Simulation summary

| Formula | Symmetry | System | Functional | Remark | Result | experimental value |
|---|---|---|---|---|---|---|
| YPtSi | P-6m2 | - | DFT-r2SCAN | - | density 8.66 g/cm³; energy above competing phases 43 meV/atom; cohesive energy 6.07 eV/atom; states at Fermi level 0.68 per eV per atom | - |
| Pb2HgO2Br2 | C2/m | - | rev-vdW-DF2 | - | formation energy -0.96 eV/atom | - |
| LaRe2B2 | Fddd | - | DFT-r2SCAN | - | density 11.21 g/cm³; energy above competing phases 121 meV/atom; cohesive energy 6.52 eV/atom; states at Fermi level 0.65 per eV per atom | - |
| Y2Pd2In | P4/mbm | - | DFT-r2SCAN | - | magnetic moment 0.00 μB/atom | - |
| MgO (magnesium monoxide) | - | biaxially strained by +1% in the (111) plane | PBE+D3(BJ) | - | energy relative to the unstrained cell 2.210 meV/atom; mean in-plane stress, positive in tension 3.783 GPa | - |
| GaAl2BN4 | I-42m | biaxially strained by +1.6% in the (100) plane | DFT-PBEsol | - | bulk modulus 216 GPa | - |
| AgBr2 | I-4 | - | r2SCAN+rVV10 | - | magnetic moment 0.00 μB/atom | - |
| BiMg2O2(PO4) | Cmcm | - | DFT-HSE06 | without LO-TO splitting | highest zone-center phonon 1159 cm-1 | - |
| KSnP | P6_3mc | - | DFT-PBE | - | calculated least direct gap 0.80 eV | - |
| CaAu2 | Imma | - | PBEsol with the coupling to phonons | - | Sommerfeld coefficient γ 2.85 mJ/(mol K²) | - |
| ordered In0.25Ga0.75P | P-4m2 | - | DFT-PBEsol | - | shear modulus (Hill average) 46.17 GPa; Young's modulus (Hill average) 116.1 GPa; elastic constant C11 149.5 GPa; elastic constant C12 29.83 GPa; elastic constant C13 58.56 GPa | - |
| LiHgAs | F-43m | - | PBEsol+D3 | - | formation energy -0.39 eV/atom | - |
| KInF4 (potassium tetrafluoroindate) | Cmc2_1 | - | DFT-r2SCAN | - | density 3.67 g/cm³; energy above competing phases 13 meV/atom; cohesive energy 4.05 eV/atom | - |
| ScAlGaN3 | P3m1 | - | DFT-r2SCAN | - | formation energy -1.20 eV/atom | - |
| Cs2NaYI6 | Fm-3m | - | r2SCAN+rVV10 | - | density 4.26 g/cm³; energy above competing phases 10 meV/atom; cohesive energy 3.26 eV/atom | - |
| BaPbHf2O6 | Amm2 | - | DFT-r2SCAN | - | calculated least direct gap 4.43 eV | - |
| Sr2OTe | P4/nmm | - | r2SCAN+rVV10 | - | density 4.94 g/cm³; energy above competing phases 1 meV/atom; cohesive energy 4.85 eV/atom | - |
| WC-type zirconium monosulfide | - | - | DFT-HSE06 | - | calculated band gap 0.00 eV | ZrS (NaCl type, Fm-3m): band gap 0 eV (a metal, no gap) |
| cubic calcium titanium trioxide | Pm-3m | - | DFT-HSE06 | - | magnetic moment 0.00 μB/atom | - |
| LiLa2O2(PO4) | P2/c | - | DFT-r2SCAN | - | volume 13.5 Å³/atom | - |
| Mg2HfAl5B4 | P-6m2 | - | DFT-r2SCAN | - | formation energy -0.24 eV/atom | - |
| demicheleite-(Cl) (bismuth thiochloride) | - | compare: mixture | DFT-PBE | - | volume in PBE 29.96 Å³ per atom; formation energy in PBE -0.680 eV per atom | volume 25.33 Å³/atom (diffraction), formation enthalpy -207.5 kJ/mol (powder, 298 K, decomposition pressure measurements) |
| ordered LiBr0.75Cl0.25 | Pm | - | r2SCANh | - | calculated least direct gap 6.38 eV; density 2.65 g/cm³; energy above competing phases 4 meV/atom | - |
| Mg3Sb2 (trimagnesium diantimonide) | P-3m1 | biaxially strained by +1.5% in the (0001) plane | DFT-PBEsol | - | energy relative to the unstrained cell 3.515 meV/atom; mean in-plane stress, positive in tension 1.426 GPa | - |
| hexagonal zinc monosulfide | - | biaxially strained by +1.5% in the (0001) plane | DFT-PBEsol | - | volume 19.6 Å³/atom | unstrained ZnS (P63mc): volume 19.81 Å³/atom (diffraction) |
| Ca4Ga2As2S3 | R3m | - | DFT-r2SCAN | - | magnetic moment 0.00 μB/atom | - |
| LuNi2B2C (lutetium nickel borocarbide) | I4/mmm | (100)-oriented surface, d_slab = 6.9 Å | DFT-r2SCAN | - | density of states within about 0.2 eV of the Fermi level 0.467 states/eV per atom | - |
| Tl2ReNCl4 | P4mm | - | DFT-r2SCAN | - | magnetic moment 0.00 μB/atom | - |
| TiSiS | I4/mmm | - | DFT-r2SCAN | - | density 3.98 g/cm³; energy above competing phases 141 meV/atom; cohesive energy 5.07 eV/atom; states at Fermi level 0.64 per eV per atom | - |
| HfSn2SSe5 | Cm | sheet, 2 layers | PET-OMat-S+D3(BJ) (machine-learned potential) | - | cleavage energy 0.37 J/m2 | - |
| ZrTaC2 | P-6m2 | in the ZrWC2 lattice | DFT-PBEsol | - | resistivity from phonons at 300 K (in the basal plane) 43.31 μΩ cm; resistivity from phonons at 300 K (along c) 31.68 μΩ cm; electron-phonon coupling constant λ 1.044; electrons' mean free path at 300 K 2.994 nm | - |
| BaAgBi | P63/mmc | - | DFT-r2SCAN | - | formation energy -0.80 eV/atom | - |